Simulation summary

1. beryl (Be<sub>3</sub>Al<sub>2</sub>Si<sub>6</sub>O<sub>18</sub>): DFT-r2SCAN magnitude of C<sub>Q</sub>(Al) 2.63 MHz, highest nuclear quadrupole resonance frequency of aluminum 0.790 MHz, V<sub>zz</sub> at the Si nucleus 0.94 ×10²¹ V/m², EFG asymmetry parameter η at the Si site 0.95
2. SrMg<sub>4</sub>S<sub>2</sub>O<sub>3</sub> (Cm): DFT-PBEsol E<sub>form</sub> -2.11 eV atom⁻¹
3. single-layer GaTe/W(111) interface: r2SCAN+rVV10 with HSE06 band edges (remark: the sheet didn't stay whole; this method failed a lab check: a barrier's change between two contacts, against spectra) n-type Schottky barrier height 1.09 eV, p-type Schottky barrier height 1.03 eV
4. CrMoSe<sub>2</sub>S<sub>2</sub> (P-6m2): r2SCAN + SOC Se orbital magnetic moment (spin quantization axis along c) 0.003 Bohr magnetons, orbital moment μ<sub>L</sub> of Se with magnetisation parallel to [210] 0.004 Bohr magnetons
5. zirconium hydrogen phosphate (I4<sub>1</sub>cd): DFT-HSE06 calculated band gap 6.42 eV
6. CuGa3 (Immm): DFT-r2SCAN nearest-neighbour Cu–Ga distance 2.49 angstrom
7. tetragonal Cu<sub>2</sub>CdSnS<sub>4</sub>(001) on a B1 LiF(100) substrate: r2SCAN+rVV10 work per unit area to separate the interface into two free surfaces 0.309 J/m2, minimum distance across the interface d<sub>min</sub> 2.43 angstrom, interface dipole potential 0.584 eV
8. KB<sub>3</sub>Se<sub>5</sub> (P2<sub>1</sub>): r2SCAN+rVV10 net magnetization 0.00 Bohr magnetons per atom
9. Ni<sub>5</sub>PdZn<sub>6</sub> (Cmmm): DFT-r2SCAN real part of the dielectric constant at a wavelength of 633 nm -7.2, optical dielectric constant (imaginary part, 633 nm) 15
10. La4Pt2I3 (P-3m1): r2SCAN+rVV10 number of electrons in occupied 5d states per La atom 2.0, centre of gravity of the occupied La 5d states with respect to the Fermi energy -2.79 eV, number of electrons in occupied 4f states per La atom 0.2, centre of gravity of the occupied La 4f states with respect to the Fermi energy -2.77 eV, number of electrons in occupied 5d states per Pt atom 8.8, centre of gravity of the occupied Pt 5d states with respect to the Fermi energy -3.92 eV
11. Pd<sub>2</sub>Pt<sub>5</sub>Cu (I4/mmm): DFT-r2SCAN unscreened Drude plasma frequency ħω_p 5.55 eV, lowest of the three principal unscreened plasma energies 4.84 eV, plasmonic quality factor −ε<sub>1</sub>/ε<sub>2</sub> at 633 nm 0.96, solar absorptance of an opaque sample 22 %, daylight transmission at 10 nm thickness 19 %, hyperbolic spectral bandwidth Δ(ħω) 0.00 eV
12. LaTiO2N (Imma): DFT-r2SCAN magnitude of C<sub>Q</sub>(Ti) 31.6 MHz, highest nuclear quadrupole resonance frequency of titanium 6.76 MHz, V<sub>zz</sub> at the O nucleus -1.53 ×10²¹ V/m², EFG asymmetry parameter η at the O site 0.42, magnitude of C<sub>Q</sub>(O) 0.948 MHz, highest nuclear quadrupole resonance frequency of oxygen 0.275 MHz
13. Ca<sub>2</sub>Si<sub>5</sub>N<sub>8</sub> (P2<sub>1</sub>): r2SCAN+U, at the ground state's structure estimated depth of the Ce³⁺ 5d level below the conduction band edge 1.16 eV
14. InAu<sub>2</sub>Sb (Pmmm): PBEsol+SOC average Fermi velocity 9.567 10⁵ m/s
15. HoCoSi<sub>2</sub> (Cmcm): DFT-r2SCAN r.m.s. amplitude of vibration of silicon parallel to the a axis at 298 K 0.088 angstrom, RMS atomic displacement (Si, b axis, 298 K) 0.072 angstrom, √⟨u_c²⟩ of Si at 298 K 0.077 angstrom
16. germanium dioxide (C222<sub>1</sub>): DFT-HSE06 calculated minimum direct band gap 5.53 eV, calculated E<sub>g</sub>^SOC 5.51 eV; vs experiment: GeO2 (amorphous): optical gap = 5.6 eV (absorption edge, fused glass); GeO2 (rutile, P42/mnm): band gap = 4.68 eV (10 K, optical absorption)
17. Mo<sub>3</sub>Te<sub>4</sub> (R-3), Au<sub>Mo</sub> defect, 1 in 12: DFT-r2SCAN substitution energy E<sub>sub</sub> 1.29 eV
18. Ca<sub>2</sub>Zn<sub>4</sub>GeSi<sub>3</sub> (P-4m2): DFT-r2SCAN V<sub>zz</sub> at the Ca nucleus 1.10 ×10²¹ V/m², EFG asymmetry parameter η at the Ca site 0.12, magnitude of C<sub>Q</sub>(Ca) 1.08 MHz, highest nuclear quadrupole resonance frequency of calcium 0.232 MHz, V<sub>zz</sub> at the Ge nucleus -12.2 ×10²¹ V/m², EFG asymmetry parameter η at the Ge site 0.00
19. V<sub>4</sub>Fe<sub>5</sub>Ga (P4/mmm): DFT-r2SCAN volume per atom 12.4 Å3/atom
20. rhombohedral As(0001) on a cubic InP(110) substrate: r2SCAN+rVV10 minimum distance across the interface d<sub>min</sub> 2.40 angstrom, interface dipole potential 0.101 eV
21. BaRh2Ge2 (I4/mmm), holes: r2SCAN + SOC (remark: The undoped crystal's own electrons and holes change the coefficient by 10 μV/K or more up to 10²¹ per cm³ at 300 K, up to 10²¹ at 600 K and up to 10²¹ at 900 K, and the second set's often at heavier doping and lower temperature too. Those values, of which some even have their sign reversed, hang on the overlap, and on giving electrons and holes the same relaxation time. HSE06 gives these bands no gap) Seebeck coefficient α for a doping density of 1e+18/cm³ at 600 K -3 μV K⁻¹, Seebeck coefficient α for a doping density of 1e+19/cm³ at 600 K -3 μV K⁻¹, Seebeck coefficient α for a doping density of 1e+20/cm³ at 600 K -2 μV K⁻¹, Seebeck coefficient α for a doping density of 1e+21/cm³ at 600 K 2 μV K⁻¹
22. TiNi<sub>9</sub>Sb<sub>2</sub> (P4/mmm): DFT-r2SCAN DOS at E<sub>F</sub> 0.70 per eV per atom
23. ScMnCuPt (F-43m): PBEsol+DMFT calculated band gap 0.00 eV
24. Hf<sub>3</sub>NiPd<sub>3</sub>As<sub>4</sub> (Pm), at 600 K: DFT-r2SCAN (remark: metallic, and in good metals electrons carry most of the heat; the lattice part leaves out scattering by electrons, so may be too high) κ<sub>lat</sub> (a axis) 1.1 W/m·K, b-axis lattice thermal conductivity 1.7 W/m·K, lattice thermal conductivity along the c axis 1.5 W/m·K
25. Ag<sub>6</sub>Mo<sub>2</sub>O<sub>7</sub>ClF<sub>3</sub> (P3m1), mobile electrons: r2SCAN + SOC Seebeck coefficient α for a doping density of 1e+18/cm³ at 300 K -474 μV K⁻¹, Seebeck coefficient α for a doping density of 1e+19/cm³ at 300 K -279 μV K⁻¹, Seebeck coefficient α for a doping density of 1e+20/cm³ at 300 K -110 μV K⁻¹, Seebeck coefficient α for a doping density of 1e+21/cm³ at 300 K -20 μV K⁻¹
26. LaSiC<sub>6</sub> (Pmmn): r2SCAN+D4 E<sub>form</sub> -0.19 eV atom⁻¹
27. beta-gallium oxide (C2/m), (Al<sub>Ga</sub> + V<sub>Ga</sub>) complex: PBE0 (remark: the host may rearrange around Al_Ga–v_Ga(-2); Al_Ga–v_Ga can rearrange into a lower defect; the host may rearrange around v_Ga(-2); v_Ga can rearrange into a lower defect) pair binding energy for Al<sub>Ga</sub>[0] + V<sub>Ga</sub>[2−] → (Al<sub>Ga</sub>-V<sub>Ga</sub>)[2−] (energy released on pairing) 0.06 eV
28. Li<sub>3</sub>AgPu<sub>2</sub>Se<sub>6</sub> (C2/m): r2SCAN shifted to the HSE06 gap index of refraction along b at a wavelength of 589 nm 2.24, index of refraction at 7° to the a-axis for a wavelength of 589 nm 2.41, refractive index n for 589 nm light polarised almost normal to the a–b plane 2.81
29. YSc<sub>2</sub>Zr (C2/m): DFT-r2SCAN resistivity–mean free path product along the worst axis 42.4 ×10⁻¹⁶ Ω m²
30. La<sub>6</sub>Cu<sub>3</sub>Ni (Amm2): DFT-r2SCAN D(E) averaged from about 0.2 eV below to about 0.2 eV above E<sub>F</sub> 0.960 states/eV per atom
31. antimony sulfobromide (C2/m), neutral V<sub>Br</sub> defect, 36-atom cell: HSE06+D3(BJ) calculated widest band gap in the vicinity of the Fermi level 1.604 eV, calculated energy gap between occupied and unoccupied states 0.000 eV; vs experiment: undoped SbSBr (Pnma): band gap = 2.22 eV
32. Sc<sub>2</sub>GeSe<sub>4</sub> (Fd-3m), Zr<sub>Sc</sub> defect: r2SCAN+rVV10 with HSE06 band edges (remark: further charges may be stable) unpaired electron number in the q = +1 state 0.00, unpaired electron number in the q = -1 state 2